Calculated properties

r²SCAN gives Ag2 La1 Sc1 Sn2 [#156] a free-carrier plasma frequency of 1.78 eV, a √⟨v_F²⟩ of 4.02 ×10⁵ m/s, a ρ·λ of 68.0 ×10⁻¹⁶ Ω m², a minimum plasma frequency of 1.19 eV, a maximum plasma frequency of 2.01 eV and a ρλ along the most favorable axis of 55.4 ×10⁻¹⁶ Ω m².
r²SCAN gives MgIn2HfO6 [R3] a max. thickness-shear k² of 1.6 %, a maximum e$_{31}$,f of a clamped film of 0.44 C m⁻² and a max. energy harvesting FoM of 1.7 GPa.
r²SCAN predicts that Au5 Pd6 Zr1 [#65] has a ratio of absorption cross-section to particle volume for a small sphere suspended in water at wavelengths of 400 to 700 nm of 14 μm²/μm³ and a ratio of absorption cross-section to particle volume for a small sphere suspended in water at wavelengths of 700 to 1350 nm of 4.9 μm²/μm³.
GGA-PBEsol gives Co2 Ni2 Sn1 U1 [#44] (+3.6% (100) biaxial strain) a cell volume per atom of 14.1 A^3/atom.
r²SCAN predicts that Ge3 Mn1 Rh4 Sr2 [#115] has an elastic stiffness constant C$_{11}$ of 174 GPa, an elastic stiffness constant C$_{12}$ of 79.1 GPa, an elastic stiffness constant C$_{13}$ of 92.1 GPa, an elastic stiffness constant C$_{33}$ of 156 GPa, an elastic stiffness constant C$_{44}$ of 51.6 GPa and an elastic stiffness constant C$_{66}$ of 55.8 GPa.
PBEsol+U predicts that monoclinic manganese metagermanate (AFM, alternating (001) planes) has a maximum local spin moment of 4.676 Bohr magnetons. Measurements on MnGeO3 (C2/c) find an ordered moment of 4.29 μB (for Mn, 4 K, neutron powder diffraction).
GGA-PBEsol gives CoAg3C6N6 [P-31m] (remark: doubtful: two programs disagree under PBEsol) a cell volume per atom of 17.4 A^3/atom.
r2SCAN+rVV10 predicts that S6 Ta2 V1 [#12] has a magnetization M of 0.00 Bohr magnetons per atom.
r²SCAN gives Sr 3d core-level photoemission in CaFe2O4-type strontium yttrate (reference: strontium, in space group 225) a BE relative to the VBM of 131.31 eV, a shift in binding energy of -2.89 eV, a core-level shift excluding final-state screening of -4.49 eV and a core-level shift due to final-state effects of 1.60 eV.
r²SCAN predicts that Al4 Y1 Zn1 [#63] has an optical dielectric constant (real part, 633 nm) of -7.8 and an imaginary part of the dielectric function at 633 nm of 29.
r²SCAN gives a neutral O vacancy in LaSiBO5 [P31] (site 3a at 0.55 0.4 0.67, O-rich) a ΔE$_{f}$ without atomic relaxation of 6.27 eV and a Δμ$_{tot}$ of 0.0 Bohr magnetons.
r²SCAN predicts that CaLa3Ga4 [P4/mmm] has an absorptive part of the interband relative permittivity at 3 eV of 8.6 and an absorptive part of the interband relative permittivity at 5 eV of 5.4.